* trigonal PdNiIn$_3$ in P3m1: PET-OMat-S (machine-learned potential) (remark: without LO-TO splitting) highest-frequency Γ mode without LO–TO splitting 195 cm⁻¹
* monoclinic AgGe$_2$BO$_6$ in C2/c: DFT-r2SCAN (remark: has imaginary modes; without LO-TO splitting) highest-frequency Γ mode without LO–TO splitting 1049 cm⁻¹
* BiTeF in P3m1, -0.8% uniaxial strain along [11-20]: SevenNet-0+D3(BJ) (machine-learned potential) (remark: doubtful: it relaxed to a cell whose proportions differ from the given one's by over 8%; without LO-TO splitting) highest-frequency Γ mode without LO–TO splitting 172 cm⁻¹
* orthorhombic cadmium metavanadate (CdV$_2$O$_6$) in Amm2: SevenNet-l3i5+D3(BJ) (machine-learned potential) (remark: without LO-TO splitting) highest-frequency Γ mode without LO–TO splitting 1008 cm⁻¹
* tetragonal MgInSnAs in P4mm: SevenNet-l3i5 (machine-learned potential) (remark: without LO-TO splitting) highest-frequency Γ mode without LO–TO splitting 191 cm⁻¹
* hexagonal AuAl in P6/mmm: DFT-PBEsol (remark: without LO-TO splitting) highest-frequency Γ mode without LO–TO splitting 316 cm⁻¹
* Ga2SeTe2 in Cc, -1% biaxial strain in the (010) plane: DFT-PBEsol (remark: without LO-TO splitting) highest-frequency Γ mode without LO–TO splitting 267 cm⁻¹
* Sc2PN in P4/mmm, at 3 GPa: DFT-PBEsol (remark: without LO-TO splitting) highest-frequency Γ mode without LO–TO splitting 474 cm⁻¹
* Mn2GaGe in I4mm: DFT-r2SCAN (remark: without LO-TO splitting) highest-frequency Γ mode without LO–TO splitting 261 cm⁻¹
* rhombohedral LiSnAs in R$\bar{3}$m: SOGGA (remark: without LO-TO splitting) highest-frequency Γ mode without LO–TO splitting 338 cm⁻¹
* orthorhombic CaRuO$_4$ in Pbcn: DFT-r2SCAN (remark: without LO-TO splitting) highest-frequency Γ mode without LO–TO splitting 829 cm⁻¹
* monoclinic K$_2$TiCl$_2$I$_4$ in C2/m: PBE0 (remark: without LO-TO splitting) highest-frequency Γ mode without LO–TO splitting 364 cm⁻¹
* orthorhombic strontium trisulfide (SrS$_3$) in Aea2: r²SCAN+rVV10 (remark: without LO-TO splitting) highest-frequency Γ mode without LO–TO splitting 480 cm⁻¹
* B2 CoGa: DFT-r2SCAN (remark: without LO-TO splitting) highest-frequency Γ mode without LO–TO splitting 245 cm⁻¹
* trigonal SrCu$_2$Se$_2$ in P$\bar{3}$m1: DFT-r2SCAN (remark: without LO-TO splitting) highest-frequency Γ mode without LO–TO splitting 187 cm⁻¹
* HgCdTe2 in P-4m2: r²SCAN+rVV10 (remark: without LO-TO splitting) highest-frequency Γ mode without LO–TO splitting 148 cm⁻¹
* cubic SrCaAgSb in F$\bar{4}$3m: AM05 (remark: without LO-TO splitting) highest-frequency Γ mode without LO–TO splitting 149 cm⁻¹
* tetragonal SrSnN in P4/nmm: HSE12s (remark: without LO-TO splitting) highest-frequency Γ mode without LO–TO splitting 669 cm⁻¹
* BaSr2TeO6 in R-3: DFT-r2SCAN (remark: has imaginary modes; without LO-TO splitting) highest-frequency Γ mode without LO–TO splitting 695 cm⁻¹
* monoclinic Sr$_3$Al$_2$As$_4$ in C2/c: r²SCANh (remark: without LO-TO splitting) highest-frequency Γ mode without LO–TO splitting 351 cm⁻¹
* trigonal CuAgNiSn$_2$ in P3m1: MACE-MPA-0 (machine-learned potential) (remark: without LO-TO splitting) highest-frequency Γ mode without LO–TO splitting 185 cm⁻¹
* Nb10W in C2/m: MACE-MPA-0 (machine-learned potential) (remark: without LO-TO splitting) highest-frequency Γ mode without LO–TO splitting 220 cm⁻¹
* orthorhombic MoPt$_5$ in Cmmm: SevenNet-0 (machine-learned potential) (remark: without LO-TO splitting) highest-frequency Γ mode without LO–TO splitting 149 cm⁻¹
* tetragonal beryllium selenide (BeSe) in P4$_2$/mnm: DFT-r2SCAN (remark: without LO-TO splitting) highest-frequency Γ mode without LO–TO splitting 566 cm⁻¹ [experiment: BeSe (F-43m): highest zone-centre phonon = 501 cm⁻¹ (film, Raman scattering)]